DFT results

La4MgZn2Ga in R-3m, No. 166 / DFT-r2SCAN / cell volume per atom: 27.8 Å3/atom
La2CoIr3B4C2 in P42/nnm / DFT-PBEsol / cell volume per atom: 12.5 Å3/atom
chalcopyrite MgSiN2, at 10 gigapascals / WC / cell volume per atom: 10.1 Å3/atom
CeSF in P4/nmm, No. 129 / DFT-r2SCAN / cell volume per atom: 18.5 Å3/atom [observed: volume = 18.45 Å³/atom (diffraction)]
La3Ru2Sn2 in Immm, No. 71 / DFT-r2SCAN / cell volume per atom: 27.8 Å3/atom
Rb2LiBP2 in C2/m / r²SCAN+rVV10 / cell volume per atom: 26.3 Å3/atom
C24H14O4 in P-1 / r²SCAN+rVV10 / cell volume per atom: 9.6 Å3/atom [observed: volume = 10.24 Å³/atom (296 K, diffraction)]
SrGe(PO4)2 in C2/c / DFT-r2SCAN / cell volume per atom: 12.3 Å3/atom [observed: volume = 12.17 Å³/atom (293 K, diffraction)]